DFT results

Calculations on Fe2BP3O12 in P63/m with BLYP yield a lattice constant a of 8.246 Å and a lattice constant c of 7.600 Å. Experiment gives it a = 8.035, c = 7.416 Å (293 K, diffraction).

Calculations on Al7Cu4Co in Cmm2 (P = 16 GPa) with DFT (r2SCAN) yield a lattice constant a of 4.508 Å, a lattice constant b of 8.093 Å, a lattice constant c of 8.167 Å, a density of 5.596 g/cm³ and a mean distance to the nearest neighbour of 2.335 Å.

With PBE+D3, we obtain for Ta2Mn3O8 in I41/a (remark: D3 may have made this false) a lattice constant a of 11.227 Å and a lattice constant c of 9.793 Å. In the lab, Ta2Mn3O8 (I41/a) shows a = 11.273 Å (tetragonal anion-deficient fluorite-related, 300 K, powder neutron diffraction).

Calculations on R-Nb2O5 (-2% [001] uniaxial strain) with DFT (r2SCAN) yield a lattice constant a of 12.97 Å, a lattice constant b of 3.829 Å, a lattice constant c of 3.903 Å, a density of 4.555 g/cm³, a mean distance to the nearest neighbour of 1.862 Å and a shortest distance from Nb to its first shell of neighbours of 1.788 Å. In the lab, unstrained Nb2O5 (phase not stated) shows a density of 4.47 g/cm³ (given as specific gravity).

Calculations on V2NbTa2N5 in P3m1 with DFT (r2SCAN) yield a lattice constant a of 2.874 Å, a lattice constant c of 13.91 Å, a density of 10.45 g/cm³ and a mean distance to the nearest neighbour of 2.146 Å.

Calculations on MnP-type PtSi with DFT (r2SCAN) yield a lattice constant a of 5.618 Å, a lattice constant b of 3.612 Å, a lattice constant c of 5.943 Å, a density of 12.29 g/cm³, a mean distance to the nearest neighbour of 2.416 Å and a shortest distance from Si to its first shell of neighbours of 2.416 Å. When PtSi (Pnma) is measured, a = 5.61, b = 3.6, c = 5.95 Å (powder, X-ray diffraction, on the paper's own axes) and the density is 12.4 g/cm³ (300 K).

With DFT (r2SCAN), we obtain for La2C2As4ClF in Pm a lattice constant a of 6.201 Å, a lattice constant b of 5.021 Å, a lattice constant c of 8.091 Å, a density of 4.334 g/cm³, a mean distance to the nearest neighbour of 2.113 Å and a β of the conventional cell of 93.90 °.

Calculations on Mn3Na2Cl8 in R-3m with DFT (PBEsol) yield a lattice constant a of 7.344 Å and a lattice constant c of 19.49 Å. As measured, Mn3Na2Cl8 (R-3m) has a = 7.456, c = 19.591 Å (powder, 300 K, X-ray and neutron diffraction).

Calculations on LaGaAsBi in C2221 (P = 0.5 GPa) with DFT (r2SCAN) yield a lattice constant a of 4.296 Å, a lattice constant b of 22.87 Å, a lattice constant c of 4.319 Å, a density of 7.711 g/cm³, a mean distance to the nearest neighbour of 2.870 Å and a shortest distance from La to its first shell of neighbours of 3.214 Å.

With DFT (r2SCAN), we obtain for S replacing O in MoCs2OBr5 in I4mm (sublattice concentration 1/4) a lattice constant a of 7.637 Å, a lattice constant c of 10.71 Å, a mean distance from the doped site to its nearest neighbour of 2.123 Å and a change in volume per atom of -0.048 %.

Calculations on Ru2LaSb2 in I4/mmm with DFT (r2SCAN) yield a lattice constant a of 4.446 Å, a lattice constant c of 11.14 Å, a density of 8.817 g/cm³, a mean distance to the nearest neighbour of 2.756 Å and a shortest distance between two atoms of 2.576 Å.

With DFT (r2SCAN), we obtain for Ba2LaTaO6 in C2/m a lattice constant a of 10.53 Å, a lattice constant b of 6.094 Å, a lattice constant c of 6.168 Å, a density of 7.083 g/cm³, a mean distance to the nearest neighbour of 2.182 Å and a β of the conventional cell of 125.2 °.